Q: What does rev-vdW-DF2 give for AgCoP (F4̄3m) (in the unit cell of RhCoP)?
A: The density of states within about 0.2 eV of the Fermi level is 0.848 states/eV per atom, the mean Fermi velocity is 4.264 10⁵ m/s and the largest spin moment on one atom is 0.000 μB.

Task: estimate the DFT (r2SCAN) result for TmBi₂O₄Br (P4/mmm) ((001) biaxial strain, ε = +0.75%).
Answer: density of states within about 0.2 eV of the Fermi level 0.653 states/eV per atom, spin polarisation near the Fermi level -100 %, largest spin moment on one atom 1.919 μB, energy relative to the unstrained cell 1.488 meV/atom and mean in-plane stress, positive in tension 1.781 GPa

Task: estimate the r²SCAN+rVV10 result for delafossite PdCoO₂.
Answer: density of states within about 0.2 eV of the Fermi level 0.118 states/eV per atom

Task: estimate the DFT (r2SCAN) result for HgRh2NiC (P4/mmm).
Answer: density of states within about 0.2 eV of the Fermi level 0.249 states/eV per atom

Task: estimate the DFT (LDA) result for Ca5Cd4Sn (P4/mmm) (on the lattice of Ca5In4Sn).
Answer: density of states within about 0.2 eV of the Fermi level 0.669 states/eV per atom

Task: estimate the DFT (r2SCAN) result for SrNiPb₂ (Cmcm) (P = 3 GPa).
Answer: density of states within about 0.2 eV of the Fermi level 0.543 states/eV per atom

Q: What does DFT (r2SCAN) give for the Ir₂CuO₆ (100) surface (P4₂/mnm) (8.9 Å thick)?
A: The density of states within about 0.2 eV of the Fermi level is 0.604 states/eV per atom.

Q: What does HSE12s+SOC give for LaCoAl5 (P4/mmm)?
A: The density of states within about 0.2 eV of the Fermi level is 0.227 states/eV per atom.

Q: What does SCAN+rVV10 give for ScTiPbN (P3̄m1) (in the unit cell of ScTiSnN)?
A: The density of states within about 0.2 eV of the Fermi level is 0.441 states/eV per atom.

Task: estimate the HISS result for the Nb₄Mo (110) surface (I4/m) (10.3 Å thick).
Answer: density of states within about 0.2 eV of the Fermi level 0.750 states/eV per atom

Q: What does DFT (PBEsol) give for the (110) surface of Ta2WCu (P4/mmm) (9.2 Å film)?
A: The density of states within about 0.2 eV of the Fermi level is 0.829 states/eV per atom.

Task: estimate the WC result for NbMo₄Si (Amm2).
Answer: density of states within about 0.2 eV of the Fermi level 0.830 states/eV per atom

Task: estimate the MVS result for Sr₂LuRuO₆ (P4/mmm) (remark: not the ground state).
Answer: density of states within about 0.2 eV of the Fermi level 0.199 states/eV per atom and largest spin moment on one atom 2.136 μB
Experiment gives Sr2LuRuO6 (P21/c) an ordered moment of 2.1 μB (powder, for Ru, neutron diffraction).

Q: What does r²SCAN+rVV10 give for tantalum(II) oxide (TaO) (P4/nmm)?
A: The density of states within about 0.2 eV of the Fermi level is 0.623 states/eV per atom and the mean Fermi velocity is 3.864 10⁵ m/s.

Task: estimate the r²SCAN+SOC result for CdSnSe (P3m1).
Answer: density of states within about 0.2 eV of the Fermi level 0.322 states/eV per atom and mean Fermi velocity 7.537 10⁵ m/s

Task: estimate the AM05 result for the HfRhAs (001) surface (Pnma) (11.3 Å thick).
Answer: density of states within about 0.2 eV of the Fermi level 0.391 states/eV per atom